Calculations on Sc<sub>2</sub>AsSe (#123) (spin-orbit: if heavy) with phonons alone in r2SCAN, at 300 K yield a phonon-limited resistivity at 300 K of 20.26 μΩ cm and a mean free path of electrons at 300 K in r2SCAN, with any correction for spin-orbit coupling of 7.8 nm.
Calculations on CsH3P2O6 (P-1) with HSE06 hybrid DFT yield a calculated least direct gap of 7.34 eV and a calculated band gap with spin-orbit coupling of 7.28 eV.
Calculations on SrRh<sub>2</sub>Bi<sub>2</sub> (#11) with r2SCAN meta-GGA yield a shear modulus of 14 GPa and a Young's modulus of 39 GPa.
Calculations on Pm-3m CsAu(100) on Pnma MoO3(100) with r2SCAN+rVV10 yield a work of separation of 0.682 J/m², a shortest distance across of 2.89 Å and an interface dipole of -5.34 eV.
Calculations on siderite (iron carbonate) (#167) with DFT-LDA (remark: in its own antiferromagnetic order) yield a magnetic moment of 0.00 μB/atom.
With HSE06 hybrid DFT, we obtain for MgLa<sub>4</sub>Cu (#123) (remark: doubtful) a density of states within about 0.2 eV of the Fermi level of 1.107 states/eV per atom.
With r2SCAN meta-GGA, we obtain for Gd3Ta2N6 (I4/mmm) a formation energy of -1.57 eV/atom.
Calculations on C<sub>6</sub>H<sub>15</sub>N<sub>3</sub>OP<sub>2</sub> (#147) with r2SCAN+rVV10 shifted to the HSE06 gap yield a refractive index at 589 nm (across c) of 1.69 and a refractive index at 589 nm (along c) of 1.72.
With r2SCAN meta-GGA, we obtain for Ba<sub>3</sub>As<sub>2</sub>P (#189) (remark: signs depend on the cell's orientation) a second-harmonic coefficient (d11) of -2.92 pm/V.
With r2SCAN meta-GGA, we obtain for YCuSi2 (P21/m) a states at the Fermi level of 0.16 per eV per atom.
With r2SCAN + spin-orbit coupling, we obtain for VMnIrGa (#119) an orbital moments (spins along c, V) of 0.004 μB.
With r2SCAN meta-GGA, we obtain for Sr<sub>2</sub>AgF<sub>6</sub> (#64) a field gradient Vzz (Ag) of -9.29 ×10²¹ V/m², a field gradient's asymmetry (Ag) of 0.18, a field gradient Vzz (Sr) of -1.12 ×10²¹ V/m², a field gradient's asymmetry (Sr) of 0.86, a quadrupole coupling size (Sr) of 8.23 MHz and a highest NQR line (Sr) of 1.28 MHz.
Calculations on LiMgInMo<sub>3</sub>O<sub>12</sub> (#2) with r2SCAN shifted to the HSE06 gap yield a refractive index at long wavelengths of 1.91, an electronic permittivity of 3.63, a refractive index at 589 nm of 1.95, a birefringence at long wavelengths of 0.029, a birefringence at 589 nm of 0.031 and a Abbe number of 29.
With r2SCAN meta-GGA, we obtain for KSc2FeO6 (R-3) a shear modulus (Hill average) of 56.43 GPa, a Young's modulus (Hill average) of 144.2 GPa, an elastic constant C11 of 211.8 GPa, an elastic constant C12 of 80.82 GPa, an elastic constant C13 of 41.92 GPa and an elastic constant C33 of 223.4 GPa.
With EAM (force field), we obtain for Zr<sub>5</sub>Ni<sub>4</sub>Al (#83) (uniaxially strained by +0.8% along [110]) an energy relative to the unstrained cell of 0.132 meV/atom and a uniaxial stress, positive in tension of 0.353 GPa.
Calculations on K4IrO4 (C2/m) with r2SCAN meta-GGA yield a field gradient Vzz (O) of -7.37 ×10²¹ V/m², a field gradient's asymmetry (O) of 0.06, a quadrupole coupling size (O) of 4.56 MHz and a highest NQR line (O) of 1.37 MHz.
Calculations on LuPdGa (#62) with r2SCAN meta-GGA yield a reflectance (450 nm) of 41 %, a reflectance (550 nm) of 57 %, a reflectance (633 nm) of 62 % and a reflectance (650 nm) of 61 %.
With r2SCAN meta-GGA, we obtain for MgCo<sub>3</sub>Ga<sub>2</sub> (#123) an absorption of a small sphere in water (400 to 700 nm) of 18 μm²/μm³ and an absorption of a small sphere in water (700 to 1350 nm) of 5.3 μm²/μm³.
With r2SCAN meta-GGA, we obtain for Pd<sub>5</sub>SnSe (#123) a mean interband ε2 from 800 to 2500 nm of 30.
With r2SCAN meta-GGA, we obtain for TiN (titanium nitride) a volume of 9.5 Å³/atom. Measurements on TiN (Fm-3m) find a volume of 9.49 Å³/atom (diffraction).
With LAK, we obtain for Mg<sub>3</sub>Cd<sub>2</sub>ZnSe<sub>6</sub> (#115) a calculated smallest direct gap of 2.520 eV.
Calculations on K<sub>2</sub>Pd<sub>3</sub>Te<sub>4</sub> (#69) with r2SCAN+rVV10 yield an energy above hull of 7 meV/atom, a cohesive energy of 3.47 eV/atom, a density of 5.75 g/cm³ and a formation energy with spin-orbit coupling of -0.667 eV/atom.
With r2SCAN+rVV10, we obtain for TlZn2NpBr8 (R-3) a nearest neighbours (Zn–Br) of 2.32 Å, a nearest neighbours (Np–Br) of 2.90 Å and a nearest neighbours (Tl–Br) of 3.77 Å.
Calculations on Cs<sub>2</sub>LaF<sub>5</sub> (#62) with PBE0 yield a volume of 22.3 Å³/atom.